Calculated properties

r2SCANh gives TlBa₄Cu₃O₈ (space group I4/mmm, No. 139) a computed least direct gap of 2.01 eV and a density of 6.72 g/cm³. HSE gives LiNbN₂ (space group I4₁/amd, No. 141) a computed least direct gap of 0.64 eV. Measurements on UO3 (P21) find a band gap of 2.17 eV (experimental value quoted from Idriss). r2SCAN+U gives α-uranium(VI) oxide (space group P3̄m1, No. 164) a computed least direct gap of 2.26 eV. HSE predicts that CdZnOF₂ (space group R3m, No. 160) has a computed least direct gap of 1.27 eV. HSE predicts that Mn₂TaAs₂F₃ (space group Cm, No. 8) has a computed least direct gap of 0.87 eV. As measured, PbF2 (CaF2 type, Fm-3m) has a band gap of 5.0 eV (approximate). HSE predicts that alpha-lead(II) fluoride has a computed least direct gap of 5.78 eV. HSE predicts that RbPbI₃ (rubidium lead triiodide) (space group Cmcm, No. 63) has a computed least direct gap of 3.10 eV. r2SCANh predicts that Sr₂MgH₆ (space group P3̄m1, No. 164) has a computed least direct gap of 4.34 eV, a density of 3.15 g/cm³ and an energy above competing phases of 5 meV/atom. HSE predicts that Na₂UO₄ (sodium monouranate) (space group Cmmm, No. 65) has a computed least direct gap of 4.02 eV. HSE predicts that Ag₂HgSI₂ (space group Cmc2₁, No. 36) has a computed least direct gap of 2.40 eV. HSE gives KMn2Se3 (space group C2/m) a computed least direct gap of 2.40 eV. HSE gives Yb₂GeS₄ (space group P2₁/m, No. 11) a computed least direct gap of 1.84 eV.